Computed values

1. Sc6Sn5 [Ibam]: DFT (r2SCAN) resistivity–mean free path product along the worst axis 45.0 ×10⁻¹⁶ Ω m²
2. La₂Cu₂Al [#71]: DFT (r2SCAN) bare plasma frequency ωpl 3.83 eV, √⟨v_F²⟩ 3.52 ×10⁵ m/s, bulk resistivity × electron mean free path 12.7 ×10⁻¹⁶ Ω m², lowest free-carrier plasma energy 3.30 eV, max. plasma freq. 4.39 eV, ρλ product along the best axis 9.85 ×10⁻¹⁶ Ω m²
3. Ag8Zn3Al2 [C2/m]: DFT (r2SCAN) Im ε_inter at ħω = 3 eV 8.6, Im ε_inter at ħω = 5 eV 3.7
4. cuprite (Cu₂O), H-H pair (Hᵢ–Hᵢ): hybrid DFT (HSE06) pairing energy (positive = bound) for (Hᵢ–Hᵢ) (q = +1) formed from Hᵢ (q = 0) + Hᵢ (q = +1) 0.74 eV, pairing energy (positive = bound) for (Hᵢ–Hᵢ) (q = 0) formed from Hᵢ (q = 0) + Hᵢ (q = 0) 1.19 eV
5. ilmenite NiTiO3 [R-3], +4.5% uniaxial strain along [1-100], other dimensions held: DFT (PBEsol) (remark: not the ground state) total magnetic moment per atom 0.40 Bohr magnetons per atom; vs observed: unstrained NiTiO3 (R-3): saturation moment per atom 0.446 μB (in a saturating field, 1.5 K, pulsed-field magnetisation)
6. ScRh₂In [#194]: DFT (r2SCAN) total magnetic moment per atom 0.00 Bohr magnetons per atom
7. K₂Hg(BrO₃)₂(NO₃)₂ [#58]: DFT (r2SCAN) max. NQR freq. (N) 0.114 MHz, electric field gradient (EFG) Vzz at bromine nuclei -44.5 ×10²¹ V/m², quadrupole asymmetry parameter for bromine 0.05, size of the Br NMR quadrupolar coupling CQ 332 MHz, max. NQR freq. (Br) 166 MHz
8. Ru3IrGa4 [Pmmm]: DFT (r2SCAN) modulus of rigidity 103 GPa, Young's modulus E 269 GPa, Poisson's ratio σ 0.31, crystal density 11.9 g/cm3, bulk modulus 231 GPa, universal anisotropy index (5G_V/GR + KV/KR − 6) 0.09
9. MoCdInF₆ [#149]: CAM-B3LYP calculated bandgap 6.22 eV
10. SrY₂Ag [#99]: DFT (r2SCAN) (remark: metallic, and in good metals electrons carry most of the heat) ratio of bulk to shear moduli (K/G) 1.75, compressional wave velocity 3.61 km s⁻¹, S-wave velocity VS 2.05 km s⁻¹, Debye-averaged speed of sound 2.28 km s⁻¹, θ_Debye 213 K, amorphous limit of the lattice thermal conductivity 0.42 W m⁻¹ K⁻¹
11. Mg₂HgTe₃ [#9]: r²SCAN+rVV10 shifted to the HSE06 gap calculated onset energy in excess of the band gap Eg 0.03 eV, direct-transition absorption onset at α = 10 × 10⁴ cm⁻¹ 2.66 eV, linear absorption coefficient (direct transitions, 589 nm) 0.91 per μm, maximum theoretical PV efficiency for a 0.5-micrometer-thick absorber (direct absorption only) 19.9 %
12. ZrPtPd2 [P4/mmm]: hybrid DFT (HSE06) bulk modulus B0 205 GPa
13. Pn-3m SiC2N4(110) on F-43m CuBr(110): r²SCAN+rVV10 with HSE06 band edges valence band offset Ev(film) − Ev(substrate) -2.05 eV, conduction band offset Ec(film) − Ec(substrate) 1.33 eV
14. Li₄Ni₅O₁₀ [#2]: r²SCAN+U shifted to the HSE06 gap refractive index at 589 nm in a direction 26° from the b axis 2.57, refractive index at 589 nm in a direction 18° from the a axis 2.86, refractive index at 589 nm at 42° to the c axis 3.02
15. LiAgHgI4 [I-4]: r²SCAN+rVV10 shifted to the HSE06 gap n(0) 2.16, electronic contribution to the dielectric constant 4.65, real refractive index (589 nm) 2.31, long-wavelength birefringence 0.009, birefringence at 589 nm 0.017, direct-transition absorption onset at α = 1 × 10⁴ cm⁻¹ 2.66 eV
16. CuAuAl₂Te₄ [#82], 300 K: r²SCAN+rVV10 third- to second-order force ratio F3/F2 in percent at classical thermal displacements 21, four-phonon scattering as a percentage of all scattering of heat-carrying phonons 28, wave-like tunneling share of κL in percent 6
17. Ca₂SnO₄ [#55]: DFT (r2SCAN) mean linear thermal expansivity at 100 K 3.7 ppm/K, mean linear thermal expansivity at 200 K 7.8 ppm/K, mean linear thermal expansivity at 300 K 9.7 ppm/K, mean linear thermal expansivity at 400 K 10.5 ppm/K, mean linear thermal expansivity at 500 K 11.0 ppm/K, mean linear thermal expansivity at 700 K 11.4 ppm/K
18. Co₂PdTe₄ [#227]: PBEsol+SOC plasma frequency 2.4 eV, Fermi velocity vF (rms) 0.36 ×10⁶ m/s, D(EF) including both spins 0.35 per eV per atom, λe-ph 0.26, transport e-ph coupling strength (λtr) 0.26, λtr-weighted median phonon energy 15 meV
19. Ba3ScTi2O9 [P-3m1]: MACE-MPA-0 (machine-learned potential) atomic volume 13.7 Å^3/atom
20. YPSe₄ [#2]: r²SCAN+rVV10 shifted to the HSE06 gap n(0) 2.53, electronic contribution to the dielectric constant 6.40, real refractive index (589 nm) 2.76, long-wavelength birefringence 0.202, birefringence at 589 nm 0.250, direct-transition absorption onset at α = 1 × 10⁴ cm⁻¹ 2.45 eV
21. Tl₂MgBrCl₃ [#71]: hybrid DFT (HSE06) calculated smallest valence-to-conduction band separation at the same k-point 4.67 eV, calculated fundamental gap including spin–orbit effects 4.06 eV, calculated direct gap Eg,dir with spin-orbit coupling included 4.39 eV
22. Ba₂YSe₃ [#12]: r²SCAN+rVV10 Ba RMS displacement per axis at 0 K 0.039 Å, Y RMS displacement per axis at 0 K 0.042 Å, Se RMS displacement per axis at 0 K 0.043 Å
23. Cr₃Al [#223]: DFT (r2SCAN) size of the Al NMR quadrupolar coupling CQ 2.75 MHz, max. NQR freq. (Al) 0.824 MHz
24. MoSe₂ monolayer contacted by Bi(011̄2): r²SCAN+rVV10 work of separation without relaxation 0.355 J/m2, equilibrium interlayer distance deq 3.39 Å, contact work function 4.09 eV, vacuum level shift on adding the 2D layer 0.260 eV